Simulation summary

crystal & symmetry & system & method & remark & result & experiment \\
\hline
hexagonal LaGa$_2$(0001) on cubic C(100), coincidence cell 4 & - & - & r2SCAN+rVV10 & - & shortest interatomic distance across the interface 2.29 Å; interface dipole Δ -2.45 eV & - \\
tetragonal Cu$_2$CdSiS$_4$(001) surface & I$\bar{4}$2m & a half-occupied layer of Cu termination above 2 S, from the bulk band edges & r2SCAN & - & E$_{vac}$ − E$_{VBM}$ 4.99 eV & - \\
rhombohedral YScO$_3$ & R$\bar{3}$ & at a temperature of 600 K & r2SCAN & - & percentage ratio of third-order to harmonic forces under classical thermal sampling 20; 100 × τ$_{4ph}$⁻¹/τ$_{total}$⁻¹ for heat-carrying modes 6; coherences' conductivity κ$_C$ as a percentage of total lattice thermal conductivity 13 & - \\
NaCdInF6 & P42nm & - & r2SCAN & - & CBM effective mass 0.53 mₑ & - \\
trirutile Ta$_2$VO$_6$ & - & - & r2SCAN & - & atomic volume 11.5 Å³/atom & volume = 11.05 Å³/atom (diffraction) \\
orthorhombic RbDy$_2$Cl$_7$ & Pnma & - & r2SCAN+rVV10 & - & rubidium phonon band centre 60 cm⁻¹; dysprosium phonon band centre 112 cm⁻¹; chlorine phonon band centre 174 cm⁻¹ & - \\
orthorhombic Sc$_4$O & Cmce & - & r2SCAN, for the best-conducting or the mean polarisation & above a zero of ε1 at 0.49 eV that is too damped to count & lowest plasmon energy (best-conducting or mean polarization) 13.02 eV & - \\
tetragonal Sc$_3$Pd$_2$(110) surface & P4/mmm & 6.9 Å thick layer & SevenNet-0 (machine-learned potential) & - & surface energy γ 0.93 J m-2 & - \\
cubic antiperovskite Mg$_3$AsN & - & - & r2SCAN+rVV10 & - & ρ 3.64 g/cm^3; signed distance to the hull of all other phases (positive above) -49 meV atom⁻¹; cohesive energy of the solid 3.58 eV atom⁻¹ & - \\
tetragonal Ba$_2$Lu$_2$O$_5$ & P4/mmm & - & r2SCAN & - & enthalpy of formation -3.34 eV atom⁻¹ & - \\
CoAsO4 & C2/m & - & MACE-MPA-0+D3(BJ) (machine-learned potential) & - & atomic volume 10.7 Å³/atom & - \\
monoclinic CuAlTeS & Cc & at a temperature of 600 K & r2SCAN & - & median mean free path Λ of thermal energy carriers 90 nm; median group velocity v$_g$ of the heat carriers 2.5 km s⁻¹; median phonon scattering time for heat-carrying modes 31 ps & - \\
monoclinic FrVP$_2$S$_7$ & C2 & - & r2SCAN+rVV10 & - & ⟨μ$_{spin}$(V)⟩ including induced moments 2 μB & - \\
Sn2Se3S & R-3m & - & r2SCAN+rVV10 & - & E$_{exf}$ 15.5 meV/Å²; E$_{exfoliation}$ 64 meV atom⁻¹; exfoliation energy E$_{exf}$ referenced to a more stable stacking sequence 16.7 meV/Å² & - \\
trigonal BaMnAsO$_6$ & P312 & - & r2SCAN+U & may be too low, without LO-TO splitting & highest lattice vibrational frequency 702 cm⁻¹ & - \\
rhombohedral PdAuS$_2$ & R$\bar{3}$m & - & r2SCAN & - & inverse volume compressibility 72.5 GPa & - \\
monoclinic Cs$_2$K$_3$NaCl$_6$ & C2/m & - & r2SCAN+rVV10 & - & energy above the convex hull 58 meV atom⁻¹; cohesive energy of the solid 3.33 eV atom⁻¹; ρ 2.62 g/cm^3 & - \\
monoclinic Al$_2$Si$_2$S$_5$O & Cm & - & PBEsol & doubtful & CBM effective mass 0.59 mₑ & - \\
orthorhombic HgCdS$_2$ & Pna2$_1$ & - & HSE06 with spin–orbit coupling & - & intrinsic a-axis conductivity per unit relaxation time (σ$_a$/τ) at T = 900 K 0.0017 ×10¹⁸ per Ω m s; undoped electrical conductivity over relaxation time along the b axis at 900 K 0.0017 ×10¹⁸ per Ω m s; intrinsic c-axis conductivity per unit relaxation time (σ$_c$/τ) at T = 900 K 0.0019 ×10¹⁸ per Ω m s & - \\
face-centered cubic Au(100) on orthorhombic GeS(100), coincidence cell 2 & - & - & r2SCAN+rVV10 & this method failed a lab check: work of separation & interfacial work of separation 1.06 J m-2 & - \\
ScMgAu2Si2 & P-6m2 & - & r2SCAN & - & imaginary dielectric function ε$_2$ (interband only) at 3 eV 18; imaginary dielectric function ε$_2$ (interband only) at 5 eV 8.5 & - \\
rhombohedral RhAl$_3$S$_6$ & R$\bar{3}$ & - & PBEsol & doubtful & static dielectric constant ε$_0$ 17.2 & - \\
tetragonal KMgCl$_3$ & P4/mbm & - & r2SCAN & - & enthalpy of formation -2.21 eV atom⁻¹ & - \\
orthorhombic Pd$_2$B & Pnnm & - & r2SCAN & - & median phonon energy weighted by contribution to the resistivity at 77 K 9.7 meV & - \\